First-principles data

We ran r²SCAN+U on Cs3TlPu2Cl9 (space group C2/m) and found that its magnetic polarization J is 0.23 T and its spin polarization of the density of states at the Fermi level is 100 %. We ran DFT (PBEsol) on Li2MoOF5 (space group Cm) and found that its calculated Eg is 1.04 eV. We ran HSE06 hybrid DFT on NaSr2Fe2N3 (space group C2/c) (-3% axial strain in the [100] direction) and found that its magnetic moment is 0.00 μ_B/atom. We ran r2SCAN meta-GGA on Au5GeBi (space group P4/mmm) and found that its width of the hyperbolic region is 0.00 eV and its ⟨ε2^inter⟩ (800–2500 nm) is 45. We ran r²SCAN+rVV10 shifted to the HSE06 gap on K8As2Se (space group Immm) and found that its calculated energy difference ΔE (absorption onset minus band gap) is 0.20 eV, its direct-transition absorption onset at α = 10 × 10⁴ cm⁻¹ is 2.23 eV, its absorption coefficient at 589 nm from direct transitions is 7.9 per μm and its ideal solar cell efficiency for a 0.5 μm thick absorber with direct absorption only is 27.8 %. We ran r2SCAN meta-GGA on Li6Ni7 (space group R-3m) and found that its density is 4.69 g cm⁻³, its E_hull (compound itself excluded from the hull) is 11 meV/atom, its cohesive energy is 3.22 eV per atom and its DOS at the Fermi level is 0.52 per eV per atom. When Ca2BiO4 (space group Pbam) is calculated with HSE06 hybrid DFT, the calculated Eg is 0.00 eV. When Cs2AlU3O12 (space group R-3m) is calculated with r2SCAN meta-GGA, the closest Al–O contact distance is 1.90 angstrom, the closest U–O contact distance is 1.95 angstrom and the closest Cs–O contact distance is 3.29 angstrom. We ran r2SCAN meta-GGA on Ca2CoPt4Ge3 (space group P-4m2) and found that its electric field gradient Vzz at Ca is 0.95 ×10²¹ V/m², its absolute value of the nuclear quadrupole coupling constant of calcium is 0.936 MHz and its frequency of the uppermost Ca NQR line is 0.192 MHz. When 1L-SnS2 in contact with IrO2(110) is calculated with r²SCAN+rVV10, the unrelaxed separation energy per unit area is 0.398 J m⁻², the interlayer spacing at the contact is 2.23 angstrom, the contact work function is 6.02 eV and the vacuum level change (sheet-covered minus bare surface) is -0.161 eV. We ran HSE06 + spin-orbit coupling on MgSb2Te4 (space group R-3m) and found that its conductivity-to-relaxation-time ratio (undoped, a direction, 300 K) is 8e-05 ×10¹⁸ per Ω m s, its conductivity-to-relaxation-time ratio (undoped, a direction, 600 K) is 0.027 ×10¹⁸ per Ω m s, its conductivity-to-relaxation-time ratio (undoped, a direction, 900 K) is 0.27 ×10¹⁸ per Ω m s, its undoped electrical conductivity over relaxation time along the c axis at 300 K is 2.8e-05 ×10¹⁸ per Ω m s, its undoped electrical conductivity over relaxation time along the c axis at 600 K is 0.0095 ×10¹⁸ per Ω m s and its undoped electrical conductivity over relaxation time along the c axis at 900 K is 0.11 ×10¹⁸ per Ω m s. We ran HSE06 hybrid DFT on PbMgSnS3 (space group P3m1) (remark: doubtful: it includes the strain energy of another functional's geometry) and found that its formation energy from the elements is -0.75 eV per atom. When LaNb2O6 (space group C2/m) is calculated with r2SCAN meta-GGA, the formation energy from the elements is -3.14 eV per atom. We ran r²SCAN+rVV10 with HSE06 band edges on the AuCu3-type TmIn3(100)/cubic CaO(100) contact (remark: this method failed a lab check: a barrier's change between two metals on one substrate; 4f levels left out) and found that its n-type SBH is 1.33 eV and its p-type SBH is 3.99 eV. We ran r2SCAN meta-GGA on CsRb3TeHI (space group Imm2) (+1.5% [100]/[010] shear strain) and found that its lowest Γ-point phonon frequency excluding acoustic modes (imaginary reported as negative) is 30.92 cm^-1, its average ε∞ is 3.188 and its static refractive index n(0) averaged over directions is 1.786. We ran mBJ on CsIO3 (space group R3m) and found that its hole conductivity effective mass (directional harmonic mean) is 1.201 m₀. We ran G0W0@HSE06 on RbPb2Br5 (space group I4/mcm) (on the r2SCAN+rVV10 structure) and found that its calculated Eg is 4.92 eV. Measurements on it find an optical gap of 3.47 eV (polarized optical absorption edge). When Cs4FeWO8 (space group P2_1/m) is calculated with r²SCAN, contact part, the contact contribution to the magnetic hyperfine field at the Fe site is 7.0 T. When Mo3IrB3 (space group Cmcm) is calculated with r2SCAN meta-GGA, the 450 nm reflectance is 55 %, the 550 nm reflectance is 61 %, the 633 nm reflectance is 64 % and the 650 nm reflectance is 65 %. When Cs3CuAgI (space group P4/mmm) (1 + 1 superlattice) is calculated with MACE-MPA-0 (machine-learned potential), the formation energy from the elements is -0.37 eV per atom. When LaY5Au6 (space group Cmmm) is calculated with r2SCAN meta-GGA, the Fermi-level DOS projected onto La 5d orbitals (per eV per La atom) is 0.89, the Fermi-level DOS projected onto La 4f orbitals (per eV per La atom) is 0.12, the Fermi-level DOS projected onto Y 4d orbitals (per eV per Y atom) is 0.71 and the Fermi-level DOS projected onto Au 5d orbitals (per eV per Au atom) is 0.084. We ran r2SCAN meta-GGA on BaCu2CoSe4 (space group Ama2) and found that its DOS at the Fermi level is 0.61 per eV per atom. We ran GFN1-xTB (tight binding) on rock-salt PbSe (space group Fm-3m) (-2.4% biaxial strain in the (110) plane) and found that its strain energy is 17.52 meV/atom and its ⟨σ∥⟩ (tension positive) is -4.653 GPa. When Ag7SnSe6 (space group R3) is calculated with r2SCAN meta-GGA, the mean energy of the filled selenium 4p states measured from the Fermi level is -2.58 eV.